DFT results

1. a-B–Ca–O–N (29 at.% B, 17 at.% Ca, 41 at.% O and 13 at.% N): r2SCAN+rVV10 (remark: a learned potential made the glass) longitudinal acoustic (LA) sound velocity vLA 5.97 km s⁻¹, shear wave speed 2.98 km s⁻¹
2. K3Na3CaI8 (R-3m): r2SCAN+rVV10 electric field gradient (EFG) Vzz at potassium nuclei -0.69 ×10²¹ V/m², potassium electric field gradient (EFG) asymmetry parameter 0.09, magnitude of the K quadrupole coupling constant 0.999 MHz, max. NQR freq. (K) 0.500 MHz, electric field gradient (EFG) Vzz at sodium nuclei 0.078 ×10²¹ V/m², sodium electric field gradient (EFG) asymmetry parameter 0.07
3. FeIrBr6 (P-31c): r2SCAN+U+rVV10 in-plane (ab) electron effective mass 19 mₑ
4. monoclinic C₆H₅CuN₄O₂S (P2₁/c, monoclinic): r2SCAN+rVV10 atomic volume 11 Å3/atom [measured: volume = 11.62 Å³/atom (296 K, diffraction)]
5. orthorhombic RuSiTa (Pnma, orthorhombic): r²SCAN elastic constant C11 403 GPa, elastic constant C12 196 GPa, elastic constant C13 165 GPa, elastic constant C22 354 GPa, elastic constant C23 210 GPa, elastic constant C33 446 GPa
6. triclinic HfS₂Se₄TiZr (P1̄, triclinic): MACE-MPA-0 (machine-learned potential) (remark: doubtful: it includes the strain energy of another functional's geometry) E_f -1.3 eV atom⁻¹
7. amorphous Si0.9Sc0.1O1.95 on Si: r2SCAN with hybrid band edges (remark: a learned potential made the glass; this method failed its lab check) Ec(Si₀.₉Sc₀.₁O₁.₉₅) - Ec(Si) 2.849 eV, Ev(Si) - Ev(Si₀.₉Sc₀.₁O₁.₉₅) 5.161 eV
8. AgCuAl2Te4 (I-4), Mn on Cu's site: r2SCAN+rVV10 with HSE06 band edges zero-phonon transition energy for hole capture by the q = 0 defect 1.76 eV, E_rel (h⁺ capture at q = 0) 0.13 eV, average vibrational quantum for hole capture by a center of charge 0 24 meV, luminescence band maximum for radiative capture of a hole by the defect with charge 0 1.62 eV
9. SrIn2O4 (Ama2): r²SCAN atomic volume 18 Å3/atom [measured: SrIn2O4 (Pnma): volume = 13.10 Å³/atom (diffraction)]
10. tetragonal CeHgO₈V₂ (I4̄m2, tetragonal): r²SCAN formation energy relative to the convex hull 2 meV atom⁻¹, cohesive energy (E_coh) 5.51 eV atom⁻¹, crystallographic density Dx 5.75 g/cc, heat of formation with spin-orbit effects included -2.464 eV atom⁻¹
11. orthorhombic CdCu₂S₂SnTe₂ (Fmm2, orthorhombic): r2SCAN+rVV10 minimum Cu–S interatomic distance 2.32 Å, minimum Sn–S interatomic distance 2.49 Å, minimum Cu–Te interatomic distance 2.57 Å, minimum Cd–S interatomic distance 2.58 Å
12. MnSc2S4 (Fd-3m): r²SCAN (remark: without LO-TO splitting) ω_max(Γ) 363 1/cm